When InSbS₂ [R3m, no. 160] ((0001) plane strained biaxially by -0.75%) is calculated with rVV10, the hole effective mass (harmonic mean over directions) is 0.307 mₑ, the strain energy E_s is 0.682 meV atom⁻¹ and the mean in-plane stress (negative in compression) is -0.540 GPa. We ran r²SCAN on Ag₂Ga₅Al₄ [C2/m, no. 12] and found that its ε_2^inter(3 eV) is 7.8 and its ε_2^inter(5 eV) is 1.9. We ran r2SCAN+rVV10 on Na3Ca2YbBiSb2 [Amm2] and found that its computed lowest direct bandgap is 0.13 eV and its computed band gap including spin-orbit coupling is 0.00 eV. When TlAg₃S₂ [Pbcn, no. 60] is calculated with r²SCAN, the electron effective mass along a is 0.29 mₑ, the electron effective mass along the b axis is 0.30 mₑ and the m_e* along c is 0.52 mₑ. We ran r²SCAN on La₂Co₂Ge [C2/c, no. 15] and found that its avg. Bader vol. (La) is 22.1 Å³, its avg. Bader vol. (Co) is 17.3 Å³ and its avg. Bader vol. (Ge) is 23.7 Å³. We ran HSE06 on Ba₂V₄Te₃O₁₈ [C2/c, no. 15] and found that its computed lowest direct bandgap is 4.25 eV, its computed band gap including spin-orbit coupling is 4.18 eV and its computed direct gap E_g,dir with spin-orbit coupling included is 4.23 eV. When La₂MgTcO₆ [C2/m, no. 12] is calculated with r²SCAN, the average technetium spin moment with its induced spin polarisation included is 3 Bohr magnetons. When NdNiAl [P-62m] is calculated with r²SCAN, the real dielectric function ε_1(633 nm) is 1.5 and the dielectric loss factor ε″ at 633 nm wavelength is 23. Experimentally, CdCr2S4 (Fd-3m) has a saturation moment per atom of 0.8571 μB. When spinel CdCr₂S₄ is calculated with r²SCAN, the magnetization is 0.51 T. We ran r2SCAN+U on Li₂Ni₃(P₂O₇)₂ [P2₁/c, no. 14] and found that its T_N is 9.7 K, its T_MF is 14 K, its paramagnetic Curie temperature θ_p is -1.8 K, its width of the magnon spectrum is 5.5 meV, its maximum magnon velocity is 1.5 km s⁻¹ and its minimum spin-wave velocity is 0.72 km s⁻¹. We ran r2SCAN+U+rVV10 on CuNpCl₆ [C2/m, no. 12] and found that its enthalpy of formation is -1.6 eV per atom. When mobile electrons in alpha-BBO (BaB₂O₄) is calculated with HSE06+SOC, the peak relaxation-time-normalized power factor at 300 K is 3.3 ×10¹⁰ W/(m K² s) and the peak relaxation-time-normalized power factor at 900 K is 15 ×10¹⁰ W/(m K² s). We ran HSE06 on C28H34N4O4 [P-1] and found that its computed bandgap energy is 3.3 eV. We ran r²SCAN on LaMnRuSi₂ [I-4m2, no. 119] and found that its number of electrons in occupied 5d states per La atom is 2.3, its E_F-referenced center of mass of the occupied La 5d partial DOS is -2.69 eV, its number of electrons in occupied 4f states per La atom is 0.2, its E_F-referenced center of mass of the occupied La 4f partial DOS is -2.01 eV, its number of electrons in occupied 3d states per Mn atom is 5.7 and its E_F-referenced center of mass of the occupied Mn 3d partial DOS is -2.84 eV. When MnCuGe [F-43m, no. 216] is calculated with r²SCAN, the mean atomic volume is 16 Å^3/atom. When CdI2-type VI₂ [P-3m1, no. 164] is calculated with r2SCAN+U+rVV10, the average electron effective mass is 2.90 mₑ. When V₄C₃As [P6₃/mmc, no. 194] is calculated with r²SCAN, the N(E_F) is 0.58 per eV per atom. We ran PET-MAD-S 1.6 (machine-learned potential) on Rh2Ni2Mg3In [Fmmm] (+3% biaxial strain in the (100) plane) and found that its lowest ω_opt(Γ) (< 0 if imaginary) is 44.36 1/cm. We ran r2SCAN+rVV10 on BaLaAlSe₄ [P2₁/m, no. 11] and found that its principal component of the electric field gradient at the barium site is -5.38 ×10²¹ V/m², its η of the EFG at Ba is 0.28, its modulus of the barium nuclear quadrupole coupling e²Qq/h is 30.7 MHz, its frequency of the uppermost Ba NQR line is 15.6 MHz, its principal component of the electric field gradient at the lanthanum site is 9.31 ×10²¹ V/m² and its η of the EFG at La is 0.89. We ran SevenNet-l3i5 (machine-learned potential) on AuPAs [P3m1, no. 156] (remark: without LO-TO splitting) and found that its maximum zone-center phonon frequency (no LO-TO splitting) is 255 1/cm. We ran r2SCAN+rVV10 on Ba₃AuAs [C2/m, no. 12] and found that its DOS at E_F with SOC is 0.52 per eV per atom. In the lab, SrB2O4 (Pbcn) shows a volume of 12.26 Å³/atom (293 K, diffraction). When SrB2O4 [Cccm] is calculated with MACE-MPA-0 (machine-learned potential), the mean atomic volume is 11 Å^3/atom. We ran r²SCAN on LaPd₄CuZn₂ [R-3m, no. 166] and found that its ε_2^inter(3 eV) is 11 and its ε_2^inter(5 eV) is 5.1. We ran r2SCAN+rVV10 on GeSeS [P21/c] (at 600 K) and found that its phonon frequency at which cumulative κ_lat reaches 50% of the total is 34 1/cm and its phonon frequency at which cumulative κ_lat reaches 90% of the total is 111 1/cm.